Simulation summary

formula & symmetry & expt. & theory & remark & enthalpy of formation [eV/atom] \\
\hline
BaCaSn2O6 & P4/mmm, tetragonal & - & MACE-MPA-0 (machine-learned potential) & - & -2.28 \\
Na2Zn2GeSn & P-6m2, hexagonal & - & AM05+SOC & doubtful: it includes the strain energy of another functional's geometry & -0.01 \\
Sr2In2Sn & C2/m & - & r²SCAN & - & -0.59 \\
Ca8Pt2Au3 & Cmmm & - & r²SCAN & - & -0.75 \\
CuAu-type InGaP2 & - & - & r2SCAN+rVV10 & - & -0.41 \\
rock-salt GeTe & - & GeTe (R3m): formation enthalpy -33.5 kJ/mol & r²SCAN & - & 0.00 \\
K3UTe4 & P2/c, monoclinic & - & r2SCAN+rVV10 & - & -1.15 \\
Ta7MnC8 & Fm-3m, cubic & - & r²SCAN & - & -0.55 \\
CaLiAs & I4/mmm, tetragonal & - & WC & - & -0.99 \\
Ni2In3 & P-3m1, trigonal & formation enthalpy -103.6 kJ/mol (298.15 K, experimental value quoted from Schmid) & LDA & doubtful: it includes the strain energy of another functional's geometry & -0.23 \\
TlIn2PuI6 & R3, rhombohedral & - & r2SCAN+rVV10 & - & -0.86 \\
Ca2AgGa & Fm-3m, cubic & - & r²SCAN & - & -0.38 \\
Ca2AuNi2 & Immm, orthorhombic & - & PET-OMat-S (machine-learned potential) & - & -0.38 \\
SrNb4O11 & P6322 & - & r²SCAN & - & -3.03 \\
Cs2CuNbTe4 & Fddd & - & r²SCAN & - & -0.85 \\
Li3Y2TiS6 & C2/m, monoclinic & - & r²SCAN & - & -1.93 \\
MgNi2In & P4/mmm & - & SOGGA & - & -0.18 \\
ZrCoNiZn & F-43m, cubic & - & MS-B86bl & - & -0.32 \\
Ba2MnSi2O7 & P42/mnm, tetragonal & - & r2SCAN+U & - & -3.13 \\
HfSn2SiO8 & Pmmm, orthorhombic & - & SevenNet-0 (machine-learned potential) & - & -2.24 \\
CaAl2C2 & P-3m1, trigonal & - & HSEsol & - & -0.30 \\
LuAlO3 & Pnma & - & r²SCAN & - & -3.61 \\
CuMg3SbF5 & P4/nbm & - & r2SCAN+rVV10 & - & -2.72 \\
ZrNbMo2Si2 & Pmn21, orthorhombic & - & r2SCAN+D3(BJ)-ATM & - & -0.66 \\
HfPtZnCu & I-4m2, tetragonal & - & PET-MAD-S 1.6 (machine-learned potential) & - & -0.55 \\
Sr2NiAsN & P4/mmm, tetragonal & - & r²SCAN & - & -0.85 \\
KNa5H6 & C2/m, monoclinic & - & r²SCAN & - & -0.27 \\
Sr2ZnSn2OS6 & P-421m, tetragonal & - & PBEsol & - & -1.24 \\
Rh2AuSn4 & R-3m, rhombohedral & - & r²SCAN & - & -0.36 \\
YNiAg & Cmcm, orthorhombic & - & r²SCAN & - & -0.34 \\
LaY3S6 & P21/m & - & r²SCAN & - & -2.45 \\
Ca3MgGa3 & Cmcm, orthorhombic & - & r²SCAN & - & -0.43 \\